Cu [Fm-3m], (311) surface by r²SCAN+rVV10 -> surface energy 2.15 J/m2 [experimental value: Cu (Fm-3m): mean surface energy 1.65 J/m² (solid-vapour)]
CsLi₂RhCl₆ [R3̄], 6 GPa by HSE06+BSE -> lowest dipole-allowed exciton energy 3.124 eV
KC₄O₃SF₉ [P1̄] by r²SCAN+rVV10 -> mean atomic volume 12.4 A^3/atom [experimental value: volume 13.14 Å³/atom (173 K, diffraction)]
a-Zr₀.₈Sc₀.₂O₁.₉ on a 4H-SiC substrate by r²SCAN with hybrid band edges (remark: a learned potential made the glass; this method failed a lab check: barrier for electrons) -> conduction band offset E_c(Zr₀.₈Sc₀.₂O₁.₉) − E_c(4H-SiC) 0.455 eV
MgAu₃Sn [Pmmn] by r2SCAN -> unscreened free-carrier plasma energy ħω_p 5.88 eV, minimum principal-axis bare plasma energy ħω_p,min 5.33 eV, energy of the lowest-lying plasmon 11.12 eV, plasmonic figure of merit −ε′/ε″ at 633 nm 1.3, α_s (opaque sample) 23 %, daylight transmission at 10 nm thickness 25 %
Pd₅CdAs [P4/mmm] by r2SCAN -> N_4d(E_F) of Pd in states/(eV·Pd atom) 0.19, N_4d(E_F) of Cd in states/(eV·Cd atom) 0.016, N_4s(E_F) of As in states/(eV·As atom) 0.048, N_4p(E_F) of As in states/(eV·As atom) 0.40
lizardite-1T (Mg₃Si₂O₅(OH)₄), electrons as charge carriers by r²SCAN + spin-orbit coupling -> Seebeck coefficient S at room temperature and doping concentration 1e+18 cm⁻³ -408 μV K⁻¹, Seebeck coefficient S at room temperature and doping concentration 1e+19 cm⁻³ -217 μV K⁻¹, Seebeck coefficient S at room temperature and doping concentration 1e+20 cm⁻³ -71 μV K⁻¹
C₈H₁₅NO₂ [P1̄] by r²SCAN+rVV10 -> K/G 1.94, longitudinal elastic wave velocity (v_l) 4.58 km/s, transverse sound velocity 2.53 km/s, average sound velocity 2.82 km/s, Debye temperature θ_D 433 K, κ_min 1.4 W/(m·K)